Simulation summary

Experimentally, SnSb (phase not stated) has a linear thermal expansion coefficient of 15.8 10⁻⁶/K (298 K). With PET-OMAD-S (machine-learned potential), we obtain for NaCl-type tin antimonide (SnSb) a coefficient of linear expansion at 300 K averaged over the three principal axes of 18.98 ×10⁻⁶ K⁻¹, a mode-averaged Grüneisen parameter at T = 300 K of 2.152, a constant-pressure heat capacity (Cp) at 300 K of 50.84 J/(mol K) and a S(298.15 K) of 92.64 J/(mol K). With a learned potential, harmonic, at constant volume, on a structure that the potential relaxed and DFT didn't, we obtain for sodium zinc orthophosphate (NaZnPO4) [Cmcm] a MLIP harmonic C$_{V}$(298 K) of 120.4 J/(mol K). Calculations on TaHf$_{3}$B$_{8}$ [P6/mmm] with PBEsol yield a coefficient of linear expansion at 300 K averaged over the three principal axes of 5.040 ×10⁻⁶ K⁻¹, a mode-averaged Grüneisen parameter at T = 300 K of 1.495, a constant-pressure heat capacity (Cp) at 300 K of 194.8 J/(mol K) and a S(298.15 K) of 171.1 J/(mol K). Calculations on Zn$_{2}$Cd$_{5}$Tm$_{2}$ [C2/m] with PBEsol, quasi-harmonic to first order, at constant pressure, with the electrons' part, if any yield a PBEsol specific heat at constant pressure at 300 K of 229.5 J/(mol K). Measurements on SiO2 (stishovite, P42/mnm) at ambient pressure find a linear thermal expansion coefficient of 8 10⁻⁶/K (along a, 291 to 773 K), a linear thermal expansion coefficient of 4.1 10⁻⁶/K (along c, 298 to 673 K), a Grüneisen parameter of 1.2 and a heat capacity of 42.99 J/(mol K) (298 K). Calculations on stishovite (silicon(IV) oxide) (SiO2) [P4$_{2}$/mnm] (at 16 GPa) with LDA yield a lowest ω$_{opt}$(Γ) (< 0 if imaginary) of 195.4 1/cm, a coefficient of linear expansion at 300 K averaged over the three principal axes of 2.557 ×10⁻⁶ K⁻¹, a basal-plane linear expansion coefficient α$_{⊥}$ at 300 K of 2.782 ×10⁻⁶ K⁻¹, a CTE ∥ c at 300 K of 2.108 ×10⁻⁶ K⁻¹, a mode-averaged Grüneisen parameter at T = 300 K of 1.003 and a constant-pressure heat capacity (Cp) at 300 K of 39.15 J/(mol K). With PET-OMAD-S (machine-learned potential), we obtain for MgPb$_{2}$S$_{3}$ [P$\bar{3}$m1] a lowest ω$_{opt}$(Γ) (< 0 if imaginary) of 57.16 1/cm, a coefficient of linear expansion at 300 K averaged over the three principal axes of 21.44 ×10⁻⁶ K⁻¹, a basal-plane linear expansion coefficient α$_{⊥}$ at 300 K of 46.17 ×10⁻⁶ K⁻¹, a CTE ∥ c at 300 K of -28.02 ×10⁻⁶ K⁻¹, a mode-averaged Grüneisen parameter at T = 300 K of 2.195 and a constant-pressure heat capacity (Cp) at 300 K of 148.68 J/(mol K). With PBEsol, quasi-harmonic to first order, at constant pressure, with the electrons' part, if any, we obtain for Ru$_{2}$YB$_{2}$ [I4/mmm] a PBEsol specific heat at constant pressure at 300 K of 103.5 J/(mol K). With PBEsol, we obtain for CuGeP$_{2}$ [I$\bar{4}$2d] a lowest ω$_{opt}$(Γ) (< 0 if imaginary) of 98.17 1/cm, a coefficient of linear expansion at 300 K averaged over the three principal axes of 4.593 ×10⁻⁶ K⁻¹, a mode-averaged Grüneisen parameter at T = 300 K of 0.634, a constant-pressure heat capacity (Cp) at 300 K of 90.12 J/(mol K) and a S(298.15 K) of 112.68 J/(mol K). With PET-OMAD-S (machine-learned potential), we obtain for molybdenum monoarsenide (MoAs) [I4$_{1}$md] a lowest ω$_{opt}$(Γ) (< 0 if imaginary) of 119.4 1/cm, a coefficient of linear expansion at 300 K averaged over the three principal axes of 6.678 ×10⁻⁶ K⁻¹, a mode-averaged Grüneisen parameter at T = 300 K of 1.560, a constant-pressure heat capacity (Cp) at 300 K of 46.46 J/(mol K) and a S(298.15 K) of 58.44 J/(mol K). With PET-OMAD-S (machine-learned potential), we obtain for Heusler AlCu$_{2}$Zr a lowest ω$_{opt}$(Γ) (< 0 if imaginary) of 128.6 1/cm, a coefficient of linear expansion at 300 K averaged over the three principal axes of 13.05 ×10⁻⁶ K⁻¹, a mode-averaged Grüneisen parameter at T = 300 K of 1.879, a constant-pressure heat capacity (Cp) at 300 K of 95.76 J/(mol K) and a S(298.15 K) of 136.04 J/(mol K). With PBEsol, we obtain for PtCu [P4/mmm] a coefficient of linear expansion at 300 K averaged over the three principal axes of 10.21 ×10⁻⁶ K⁻¹, a mode-averaged Grüneisen parameter at T = 300 K of 2.245, a constant-pressure heat capacity (Cp) at 300 K of 49.82 J/(mol K) and a S(298.15 K) of 73.42 J/(mol K). Calculations on SbTeBr [Pnma] with a learned potential, harmonic, at constant volume, on a structure that the potential relaxed and DFT didn't yield a MLIP harmonic C$_{V}$(298 K) of 73.2 J/(mol K). With PBEsol, quasi-harmonic to first order, at constant pressure, with the electrons' part, if any, we obtain for CaYO$_{4}$N [Cmm2] a PBEsol specific heat at constant pressure at 300 K of 135.1 J/(mol K). When ZnTe (F-43m) is measured, the linear thermal expansion coefficient is 8.3 10⁻⁶/K, the Grüneisen parameter is 0.07 (zincblende, low-temperature limit, from thermal expansion), the heat capacity is 11.876 cal/(mol K) (298 K) and the standard entropy is 77.8 J/(mol K) (zincblende, 298 K). With PBEsol, we obtain for cubic zinc telluride (ZnTe) a coefficient of linear expansion at 300 K averaged over the three principal axes of 7.841 ×10⁻⁶ K⁻¹, a mode-averaged Grüneisen parameter at T = 300 K of 0.835, a constant-pressure heat capacity (Cp) at 300 K of 48.36 J/(mol K) and a S(298.15 K) of 81.96 J/(mol K). In the lab, PbTe (Fm-3m) at ambient pressure shows a linear thermal expansion coefficient of 19.8 10⁻⁶/K (300 K) and a standard entropy of 27.6 cal/(mol K) (single crystal, 298 K). In the lab, PbTe (NaCl type, Fm-3m) at ambient pressure shows a heat capacity of 50.7 J/(mol K) (300 K). In the lab, PbTe (rocksalt, Fm-3m) at ambient pressure shows a Grüneisen parameter of 2.03 (X-ray diffraction). Calculations on rock-salt lead monotelluride (PbTe) [Fm$\bar{3}$m] (at 1 GPa) with PBEsol yield a coefficient of linear expansion at 300 K averaged over the three principal axes of 15.52 ×10⁻⁶ K⁻¹, a mode-averaged Grüneisen parameter at T = 300 K of 1.847, a constant-pressure heat capacity (Cp) at 300 K of 50.58 J/(mol K) and a S(298.15 K) of 106.46 J/(mol K). Calculations on Ga$_{2}$Au$_{2}$Th [I4/mmm] (element: Au) with PBEsol, harmonic yield an upper bound over lower bound of the lowest phononic bandgap from DFT-PBEsol (taken as 1 without a gap) of 1.12, an E$_{ZPE}$ from PBEsol phonons of 20.6 meV per atom, a PBEsol vibrational entropy S$_{vib}$ at 298 K of 227.0 J/(mol K), an average Au vibrational frequency (PBEsol) of 89 1/cm, a PBEsol average force constant of gold of 129 N/m and an Au RMS thermal displacement per Cartesian direction at 0 K from PBEsol of 0.038 angstrom. Calculations on copper aluminium ditelluride (CuAlTe2) [I$\bar{4}$2d] (element: Te) with PBEsol, harmonic, at constant volume yield a harmonic C$_{v}$(298 K) from PBEsol of 93.6 J/(mol K). Calculations on gamma′-PtFe$_{3}$N with r2SCAN+rVV10, quasi-harmonic to first order, at constant pressure, with the electrons' part, if any yield a constant-pressure heat capacity C$_{p}$ at 300 K computed with the r2SCAN functional of 113.5 J/(mol K). With PBEsol, we obtain for Al$_{3}$P$_{2}$Sb [P3m1] a S(298.15 K) of 154.02 J/(mol K). Calculations on AlB2-type scandium diboride (ScB2) (at 20 GPa) with PBEsol yield a S(298.15 K) of 28.722 J/(mol K). With PBEsol, harmonic, we obtain for BeK$_{4}$Sb$_{2}$ [R$\bar{3}$m] (element: K) an upper bound over lower bound of the lowest phononic bandgap from DFT-PBEsol (taken as 1 without a gap) of 1.22, an E$_{ZPE}$ from PBEsol phonons of 24.2 meV per atom, a PBEsol vibrational entropy S$_{vib}$ at 298 K of 315.0 J/(mol K), a harmonic C$_{v}$(298 K) from PBEsol of 165.2 J/(mol K), an average K vibrational frequency (PBEsol) of 92 1/cm and a K RMS thermal displacement per Cartesian direction at 298 K from PBEsol of 0.200 angstrom. As measured, PbSe (Fm-3m) has a linear thermal expansion coefficient of 19.5 10⁻⁶/K (298 K), a Grüneisen parameter of 2 (powder, 298 K, thermodynamic), a heat capacity of 50.3 J/(mol K) (NaCl type, 300 K) and a standard entropy of 102.5 J/(mol K) (298.15 K, evaluated compilation). With PBEsol, we obtain for rock-salt lead monoselenide (PbSe) [Fm$\bar{3}$m] a coefficient of linear expansion at 300 K averaged over the three principal axes of 19.46 ×10⁻⁶ K⁻¹, a mode-averaged Grüneisen parameter at T = 300 K of 2.192, a constant-pressure heat capacity (Cp) at 300 K of 51.02 J/(mol K) and a S(298.15 K) of 101.44 J/(mol K). With PBEsol, we obtain for RuIr [P-6m2] a S(298.15 K) of 62.40 J/(mol K). With PBEsol, we obtain for pyrite-type copper disulphide (CuS2) a lowest ω$_{opt}$(Γ) (< 0 if imaginary) of 101.4 1/cm, a coefficient of linear expansion at 300 K averaged over the three principal axes of 14.18 ×10⁻⁶ K⁻¹, a mode-averaged Grüneisen parameter at T = 300 K of 1.627, a constant-pressure heat capacity (Cp) at 300 K of 70.08 J/(mol K) and a S(298.15 K) of 88.56 J/(mol K). Calculations on stannite-type CdCu$_{2}$SiTe$_{4}$ with PBEsol yield a lowest ω$_{opt}$(Γ) (< 0 if imaginary) of 39.93 1/cm, a coefficient of linear expansion at 300 K averaged over the three principal axes of 7.368 ×10⁻⁶ K⁻¹, a mode-averaged Grüneisen parameter at T = 300 K of 0.856, a constant-pressure heat capacity (Cp) at 300 K of 190.88 J/(mol K) and a S(298.15 K) of 324.40 J/(mol K). When BaTiO3 (P4mm) is measured, the standard entropy is 107.9 J/(mol K) (298 K). With r2SCAN, harmonic, we obtain for rhombohedral barium metatitanate (BaTiO3) a ratio of upper to lower edge energy of the lowest-energy phonon gap with the r2SCAN meta-GGA (taken as 1 if gapless) of 1.14, a r2SCAN ZPE of 59.6 meV per atom and a vib. entropy (298 K, r2SCAN) of 105.5 J/(mol K). With r2SCAN, quasi-harmonic to first order, at constant pressure, with the electrons' part, if any, we obtain for AgLi$_{2}$Cl$_{3}$ [P$\bar{3}$m1] a constant-pressure heat capacity C$_{p}$ at 300 K computed with the r2SCAN functional of 153.6 J/(mol K). With PET-OMAD-S (machine-learned potential), we obtain for NiAs-type rhodium monotelluride (RhTe) a S(298.15 K) of 80.78 J/(mol K). With PBEsol, we obtain for PbSb2O6-type strontium metaantimonate (SrSb2O6) [P$\bar{3}$1m] a lowest ω$_{opt}$(Γ) (< 0 if imaginary) of 125.1 1/cm, a coefficient of linear expansion at 300 K averaged over the three principal axes of 6.065 ×10⁻⁶ K⁻¹, a mode-averaged Grüneisen parameter at T = 300 K of 0.746, a constant-pressure heat capacity (Cp) at 300 K of 169.29 J/(mol K) and a S(298.15 K) of 179.46 J/(mol K). With PET-OMAD-S (machine-learned potential), we obtain for InNi$_{3}$N [Pm$\bar{3}$m] a lowest ω$_{opt}$(Γ) (< 0 if imaginary) of 126.5 1/cm, a coefficient of linear expansion at 300 K averaged over the three principal axes of 11.29 ×10⁻⁶ K⁻¹, a mode-averaged Grüneisen parameter at T = 300 K of 2.017, a constant-pressure heat capacity (Cp) at 300 K of 111.65 J/(mol K) and a S(298.15 K) of 144.90 J/(mol K). Experimentally, C (diamond, Fd-3m) at ambient pressure has a linear thermal expansion coefficient of 1 10⁻⁶/K (below 500 C), a Grüneisen parameter of 1.1 (derived from expansion, compressibility and heat capacity), a heat capacity of 6.113 J/(mol K) (298 K) and a standard entropy of 2.4 J/(mol K) (298 K). Calculations on carbon (C) [Fd$\bar{3}$m] (at 9 GPa) with PBE yield a coefficient of linear expansion at 300 K averaged over the three principal axes of 0.971 ×10⁻⁶ K⁻¹, a mode-averaged Grüneisen parameter at T = 300 K of 0.741, a constant-pressure heat capacity (Cp) at 300 K of 6.163 J/(mol K) and a S(298.15 K) of 2.330 J/(mol K). Calculations on half-Heusler ZrPdPb [F-43m] with PBEsol, harmonic, at constant volume yield a harmonic C$_{v}$(298 K) from PBEsol of 71.7 J/(mol K).